First-principles data

According to r2SCAN+U, TlFeBr3 (Pnma) has a volume of 29 Å³ per atom.
At the LDA level, tetragonal ordered Cd$_{0.5}$Hg$_{0.5}$Te (No. 115) shows a volume of 33 Å³ per atom.
At the r2SCAN level, orthorhombic Lu$_{2}$Pt$_{3}$Si$_{5}$ (No. 72) shows a volume of 17 Å³ per atom.
At the PBE level, wurtzite GaN (No. 186) shows a volume of 12 Å³ per atom. Experiment gives it a volume of 11.52 Å³/atom (diffraction).
According to rev-vdW-DF2, monoclinic Sb$_{2}$Te$_{2}$Se (No. 8) has a volume of 31 Å³ per atom. Experimentally, Sb2Te2Se (R-3m) has a volume of 30.32 Å³/atom (302 K, diffraction).
At the r2SCAN+rVV10 level, Cu2CdTiTe4 (P-42m) shows a volume of 28 Å³ per atom.
According to AM05, C15 TaBe$_{2}$ has a volume of 11 Å³ per atom.
At the r2SCAN+rVV10 level, Re3SnAs6 (R-3m) shows a volume of 17 Å³ per atom.
According to r2SCAN+rVV10, orthorhombic CsK$_{2}$OI (No. 63) has a volume of 34 Å³ per atom.
At the r2SCAN+rVV10 level, tetragonal BaSc$_{3}$Sb (No. 139) shows a volume of 30 Å³ per atom.
According to HSE06, BaGaSnH (P3m1) has a volume of 24 Å³ per atom.
At the LDA level, hexagonal SbI (No. 194) shows a volume of 29 Å³ per atom.
At the rVV10 level, antifluorite Na2S (Fm-3m) (-1% biaxial strain in the (001) plane) shows a volume of 23 Å³ per atom. As measured, unstrained Na2S (Fm-3m) has a volume of 23.39 Å³/atom (diffraction).
According to PBE, hexagonal HoAuGe (No. 186) has a volume of 21 Å³ per atom. Experimentally, it has a volume of 20.22 Å³/atom (diffraction).
According to r2SCAN+rVV10, tetragonal RbI$_{2}$F (No. 123) has a volume of 34 Å³ per atom.
According to LDA, TaMo3 (Fm-3m) has a volume of 15 Å³ per atom.
At the r2SCAN+rVV10 level, SiB3N3H4 (Pmn21) shows a volume of 11 Å³ per atom.
At the LDA level, rhombohedral NaScS$_{2}$ (No. 166) shows a volume of 19 Å³ per atom.
At the r2SCAN level, rhombohedral KBeB$_{3}$O$_{6}$ (No. 146) shows a volume of 12 Å³ per atom.
According to r2SCAN, tetragonal Ba$_{4}$HgGa (No. 123) has a volume of 45 Å³ per atom.
According to PBEsol, rhombohedral In$_{2}$NP (No. 160) has a volume of 20 Å³ per atom.
At the r2SCAN+rVV10 level, CsCu3S2 (P-3m1) shows a volume of 26 Å³ per atom.
According to PBE, Gd2In (P63/mmc) has a volume of 29 Å³ per atom. Measurements on it find a volume of 28.57 Å³/atom (diffraction).
According to r2SCAN, monoclinic ScOF (No. 14) has a volume of 11 Å³ per atom. Experiment gives it a volume of 11.46 Å³/atom (diffraction).
According to r2SCAN, rhombohedral K$_{3}$MoReO$_{8}$ (No. 160) has a volume of 17 Å³ per atom.
At the PBE+D3(BJ) level, orthorhombic CuSe (No. 59) shows a volume of 17 Å³ per atom. In the lab, CuSe (P63/mmc) shows a volume of 19.31 Å³/atom (diffraction).
According to PBEsol, zinc-blende AlAs (No. 216) (at 8 GPa) has a volume of 21 Å³ per atom. In the lab, AlAs (F-43m) at ambient pressure shows a volume of 22.67 Å³/atom (diffraction).
At the r2SCAN level, LiFe2O3 (Immm) shows a volume of 9 Å³ per atom.
At the r2SCAN+U level, orthorhombic Ca$_{5}$Mn$_{3}$O$_{8}$ (No. 22) shows a volume of 13 Å³ per atom.
According to LDA, cubic CdTe (No. 216) (at 4 GPa) has a volume of 31 Å³ per atom. As measured, CdTe (F-43m) at ambient pressure has a volume of 34.01 Å³/atom (diffraction).
According to r2SCAN, trigonal AgCo$_{2}$ (No. 164) has a volume of 13 Å³ per atom.
According to PBE, monoclinic Ga$_{5}$N$_{2}$PAs$_{2}$ (No. 8) has a volume of 18 Å³ per atom.